Simulation summary

Compound & Space group & Case & Theory & Remark & Result & experiment \\
\hline
URuH$_{5}$ & Immm, No. 71 & - & r2SCAN meta-GGA & - & hull distance 0.0 meV atom⁻¹; atomization energy per atom 3.67 eV/atom; electronic density of states at the Fermi level N(E$_{F}$) 0.34 per eV per atom; γ$_{band}$ 5.67 mJ/(mol K²); D$_{calc}$ 9.38 g/cm³; energy of formation including the spin-orbit interaction -0.318 eV/atom & - \\
As$_{2}$IrSr & No. 166 & - & r2SCAN meta-GGA & - & hull distance 99 meV atom⁻¹; atomization energy per atom 4.44 eV/atom; electronic density of states at the Fermi level N(E$_{F}$) 0.40 per eV per atom; γ$_{band}$ 3.80 mJ/(mol K²); D$_{calc}$ 8.44 g/cm³; energy of formation including the spin-orbit interaction -0.769 eV/atom & - \\
AlCuDy & No. 189 & - & r2SCAN meta-GGA & - & hull distance 0.0 meV atom⁻¹; electronic density of states at the Fermi level N(E$_{F}$) 0.60 per eV per atom; γ$_{band}$ 4.26 mJ/(mol K²); D$_{calc}$ 7.45 g/cm³ & - \\
La$_{8}$Pd$_{5}$Rh & No. 82 & - & r2SCAN meta-GGA & - & hull distance 18 meV atom⁻¹; atomization energy per atom 4.82 eV/atom; electronic density of states at the Fermi level N(E$_{F}$) 1.02 per eV per atom; γ$_{band}$ 33.7 mJ/(mol K²); D$_{calc}$ 7.54 g/cm³ & - \\
ZrV2Te6 & C2/m & sheet, 1 layer & PBEsol+DMFT & doubtful: the cells may differ in a second way, such as a distortion that only some of them made, so their differences needn't come from the stated change & electronic specific heat coefficient 72.000 mJ/(mol K²) & - \\
zavaritskite (bismuth oxide fluoride) (BiOF) & No. 129 & - & r2SCAN meta-GGA & - & S$_{vib}$(50 K) 11.4 J/(mol K); S$_{vib}$(100 K) 33.0 J/(mol K); S$_{vib}$(200 K) 68.4 J/(mol K); S$_{vib}$(298 K) 93.9 J/(mol K); S$_{vib}$(600 K) 143.1 J/(mol K); S$_{vib}$(1000 K) 180.9 J/(mol K) & - \\
merenskyite (palladium ditelluride) (PdTe2) & - & -2.25% axial strain in the [0001] direction & PBEsol+DMFT & - & electronic specific heat coefficient 3.498 mJ/(mol K²) & PdTe2 (P-3m1): Sommerfeld coefficient 6 mJ/(mol K²) (from 0.4 to 3 K, from the normal state's heat capacity, on a single crystal) \\
Ca$_{3}$Cl$_{2}$Sn & No. 71 & - & r²SCAN+rVV10 & - & hull distance 142 meV atom⁻¹; atomization energy per atom 3.77 eV/atom; electronic density of states at the Fermi level N(E$_{F}$) 0.05 per eV per atom; γ$_{band}$ 0.72 mJ/(mol K²); D$_{calc}$ 3.03 g/cm³; energy of formation including the spin-orbit interaction -1.653 eV/atom & - \\
La6CBi2 & Fm-3m & - & r²SCAN+rVV10 & - & hull distance 74 meV atom⁻¹; atomization energy per atom 4.86 eV/atom; electronic density of states at the Fermi level N(E$_{F}$) 0.91 per eV per atom; γ$_{band}$ 19.35 mJ/(mol K²); D$_{calc}$ 7.85 g/cm³; energy of formation including the spin-orbit interaction -0.600 eV/atom & - \\
Al$_{2}$B$_{2}$Co$_{3}$ & No. 65 & - & PBEsol+DMFT & - & electronic specific heat coefficient 14.511 mJ/(mol K²) & - \\
vanadyl molybdate (VMoO$_{5}$) & No. 85 & - & r²SCAN+U+rVV10 & - & static bulk modulus 33 GPa; bulk modulus of elasticity at 0 K 31 GPa; bulk modulus of elasticity at 300 K 27 GPa; isobaric heat capacity at 300 K 128.1 J/(mol K); specific heat (300 K) 0.564 J/g·K & - \\
CoTi$_{2}$ & - & (001) film, around 10 Å thick, {100} surface in the parent cubic setting, substitutional Nb on the outermost Ti sites & PBEsol+DMFT & - & electronic specific heat coefficient 25.284 mJ/(mol K²) & - \\
Pd$_{3}$Pt$_{3}$Sc$_{2}$ & No. 47 & - & r2SCAN meta-GGA & - & hull distance 2 meV atom⁻¹; atomization energy per atom 5.67 eV/atom; electronic density of states at the Fermi level N(E$_{F}$) 0.72 per eV per atom; γ$_{band}$ 13.52 mJ/(mol K²); D$_{calc}$ 13.13 g/cm³; energy of formation including the spin-orbit interaction -0.978 eV/atom & - \\
As$_{3}$Cd$_{2}$SbSn$_{2}$ & No. 5 & - & r²SCAN+rVV10, harmonic, at constant volume & - & harmonic heat capacity at 298 K by r2SCAN 191.2 J/(mol K) & - \\
L21 AlPd$_{2}$Sc & - & - & r2SCAN meta-GGA & - & S$_{vib}$(50 K) 20.0 J/(mol K); S$_{vib}$(100 K) 54.0 J/(mol K); S$_{vib}$(200 K) 107.6 J/(mol K); S$_{vib}$(298 K) 144.0 J/(mol K); S$_{vib}$(600 K) 211.6 J/(mol K); S$_{vib}$(1000 K) 262.0 J/(mol K) & - \\
Al$_{16}$Fe$_{32}$V$_{15}$W & No. 229 & double counting: fixed, bands: r2scan, kelvin: 600 & r²SCAN+DMFT at 600 K with a fixed double counting & - & smaller of the magnetic-ion shares of the valence and conduction band edge states in DMFT, taken as 0 when no gap exists or a wide band sets it 0.00 %; electronic heat capacity coefficient by DMFT 26 mJ/(mol K²) & - \\
Co9Ge4B2 & I-42m & - & r2SCAN meta-GGA & - & hull distance 25 meV atom⁻¹; atomization energy per atom 4.80 eV/atom; electronic density of states at the Fermi level N(E$_{F}$) 0.40 per eV per atom; γ$_{band}$ 14.2 mJ/(mol K²); D$_{calc}$ 8.73 g/cm³ & - \\
BS$_{5}$Ta$_{4}$ & No. 12 & - & r2SCAN meta-GGA & - & hull distance 18 meV atom⁻¹; atomization energy per atom 6.43 eV/atom; electronic density of states at the Fermi level N(E$_{F}$) 0.20 per eV per atom; γ$_{band}$ 4.7 mJ/(mol K²); D$_{calc}$ 8.46 g/cm³; energy of formation including the spin-orbit interaction -1.149 eV/atom & - \\
N$_{6}$Ta$_{2}$TiV$_{3}$ & No. 156 & - & PBEsol+DMFT & - & electronic specific heat coefficient 9.18 mJ/(mol K²) & - \\
Sc3Co2Ge3 & Cmcm & - & PBEsol+DMFT at 600 K with a fixed double counting & - & smaller of the magnetic-ion shares of the valence and conduction band edge states in DMFT, taken as 0 when no gap exists or a wide band sets it 0.00 %; electronic heat capacity coefficient by DMFT 15.36 mJ/(mol K²) & - \\
Rb3Fe2GaO6 & P21 & - & a learned potential, harmonic, at constant volume, on a structure that the potential relaxed and DFT didn't & - & harmonic heat capacity at 298 K by a learned potential 246 J/(mol K) & - \\
IrPtSi4 & I41/amd & - & r2SCAN meta-GGA & - & hull distance 0.0 meV atom⁻¹; atomization energy per atom 5.78 eV/atom; electronic density of states at the Fermi level N(E$_{F}$) 0.20 per eV per atom; γ$_{band}$ 2.88 mJ/(mol K²); D$_{calc}$ 8.88 g/cm³; energy of formation including the spin-orbit interaction -0.531 eV/atom & - \\
Na6HgF12 & R-3 & - & r2SCAN meta-GGA & - & hull distance 51 meV atom⁻¹; atomization energy per atom 3.03 eV/atom; electronic density of states at the Fermi level N(E$_{F}$) 0.50 per eV per atom; γ$_{band}$ 22.2 mJ/(mol K²); D$_{calc}$ 3.57 g/cm³; energy of formation including the spin-orbit interaction -2.118 eV/atom & - \\
Ba$_{4}$Cu$_{5}$O$_{14}$PdY$_{2}$ & No. 47 & - & r²SCAN+U & - & hull distance 24 meV atom⁻¹; electronic density of states at the Fermi level N(E$_{F}$) 0.28 per eV per atom; γ$_{band}$ 17.4 mJ/(mol K²); D$_{calc}$ 6.49 g/cm³ & - \\